Simulation summary

Experiment gives PdBi (monoclinic, P21) a Sommerfeld coefficient of 4.54 mJ/(mol K²) (single crystal, specific heat). Within Eliashberg theory (on r2SCAN's linear response, with PBEsol's spin-orbit correction), PdBi in P6<sub>3</sub>/mmc, #194 is found to have a Sommerfeld coefficient γ (r2SCAN, SOC-corrected where applicable) of 2.78 mJ/(mol K²), an anisotropic Eliashberg Tc with the r2SCAN functional (incl. SOC correction, if any) of 0.3 K, an electron-phonon coupling constant λ of 0.44, a r2SCAN superconducting transition temperature from isotropic Eliashberg theory including any spin-orbit correction of 0.3 K, a r2SCAN London penetration depth λ<sub>L</sub> in the clean limit, including any SOC correction of 39 nm and a r2SCAN superconducting coherence length in the clean limit, including any spin-orbit correction of 2932 nm. LaRhPt<sub>2</sub>Ga<sub>4</sub> in R-3m, #166 was studied in DFT-r2SCAN, where its formation energy relative to the convex hull equals 106 meV per atom, its cohesive energy equals 4.82 eV per atom, its electronic DOS g(E<sub>F</sub>) equals 0.32 per eV per atom, its unrenormalized Sommerfeld coefficient γ<sub>0</sub> equals 6.08 mJ/(mol K²), its calculated density equals 10.63 g/cm^3 and its formation energy per atom including spin-orbit coupling equals -0.795 eV per atom. In experiments on Ni21Sn2P6 (Fm-3m), the density is 7.996 g/cm³ (C6Cr23 type, single crystal, X-ray density). Within DFT-r2SCAN, Ni21Sn2P6 in Fm-3m is found to have a formation energy relative to the convex hull of 6 meV per atom, a cohesive energy of 4.70 eV per atom, an electronic DOS g(E<sub>F</sub>) of 0.23 per eV per atom, an unrenormalized Sommerfeld coefficient γ<sub>0</sub> of 16.0 mJ/(mol K²), a calculated density of 8.25 g/cm^3 and a formation energy per atom including spin-orbit coupling of -0.402 eV per atom. In experiments on Ni3S2 (R32), the heat capacity is 28.119 cal/(mol K) (α, 298 K). Within DFT-r2SCAN, nickel subsulphide (Ni<sub>3</sub>S<sub>2</sub>) in R32, #155 is found to have a Cv (T = 50 K) of 16.0 J/(mol K), a Cv (T = 100 K) of 54.5 J/(mol K), a Cv (T = 200 K) of 96.5 J/(mol K), a Cv (T = 298 K) of 110.5 J/(mol K), a Cv (T = 600 K) of 121.0 J/(mol K) and a Cv (T = 1000 K) of 123.5 J/(mol K). Experimentally, Fe (Im-3m) has a Sommerfeld coefficient of 4.89 mJ/(mol K²) (below 10 K, from the heat capacity). iron (Fe) in R-3m, #166 was studied in PBEsol+DMFT, where its γ equals 4.562 mJ/(mol K²). Ca<sub>3</sub>Ir<sub>2</sub>Ge<sub>4</sub> in C2/m, #12 was studied in DFT-r2SCAN, where its formation energy relative to the convex hull equals 30 meV per atom, its cohesive energy equals 4.72 eV per atom, its electronic DOS g(E<sub>F</sub>) equals 0.44 per eV per atom, its unrenormalized Sommerfeld coefficient γ<sub>0</sub> equals 9.36 mJ/(mol K²), its calculated density equals 7.10 g/cm^3 and its formation energy per atom including spin-orbit coupling equals -0.707 eV per atom. Within PBEsol+DMFT, Co<sub>5</sub>GaC<sub>2</sub> in Immm, #71 (+1% equibiaxial strain in (001)) is found to have a γ of 25.816 mJ/(mol K²). Within r2SCAN+U, SrCrF<sub>4</sub> in I4/mcm, #140 is found to have a Cv (T = 50 K) of 28.8 J/(mol K), a Cv (T = 100 K) of 70.2 J/(mol K), a Cv (T = 200 K) of 114.0 J/(mol K), a Cv (T = 298 K) of 130.8 J/(mol K), a Cv (T = 600 K) of 144.6 J/(mol K) and a Cv (T = 1000 K) of 147.6 J/(mol K). Within PBEsol+DMFT, TaRh2 in Cmmm is found to have a γ of 3.306 mJ/(mol K²). When SrNi2As2 (I4/mmm) is measured, the Sommerfeld coefficient is 8.7 mJ/(mol K²) (from 0.7 to 3 K, from the heat capacity, on a single crystal). SrNi<sub>2</sub>As<sub>2</sub> in I4/mmm, #139 (+3% (100) biaxial strain, out-of-plane dimension fixed) was studied in PBEsol+DMFT, where its γ equals 8.045 mJ/(mol K²). The (001) face of VNiGe in Pnma, #62 (3.5 Å thick layer) was studied in PBEsol+DMFT, where its γ equals 10.617 mJ/(mol K²). Within PBEsol+DMFT, TiZrAl<sub>4</sub> in F-43m, #216 is found to have a γ of 3.024 mJ/(mol K²). Within DFT-r2SCAN, W<sub>2</sub>Ni<sub>21</sub>B<sub>6</sub> in Fm-3m, #225 is found to have a formation energy relative to the convex hull of 0.0 meV per atom, a cohesive energy of 5.42 eV per atom, an electronic DOS g(E<sub>F</sub>) of 0.53 per eV per atom, an unrenormalized Sommerfeld coefficient γ<sub>0</sub> of 36.2 mJ/(mol K²), a calculated density of 9.86 g/cm^3 and a formation energy per atom including spin-orbit coupling of -0.218 eV per atom. Within PBEsol+DMFT, V<sub>6</sub>CuAg<sub>3</sub> in Amm2, #38 is found to have a γ of 29.91 mJ/(mol K²). Within PBEsol+DMFT, V<sub>6</sub>ON<sub>5</sub> in I4/mmm, #139 is found to have a γ of 35.47 mJ/(mol K²). Within r2SCAN+rVV10, RbAmTe<sub>4</sub> in P4/nbm, #125 is found to have a formation energy relative to the convex hull of 4 meV per atom, a cohesive energy of 3.24 eV per atom, an electronic DOS g(E<sub>F</sub>) of 0.47 per eV per atom, an unrenormalized Sommerfeld coefficient γ<sub>0</sub> of 6.66 mJ/(mol K²), a calculated density of 6.47 g/cm^3 and a formation energy per atom including spin-orbit coupling of -0.992 eV per atom.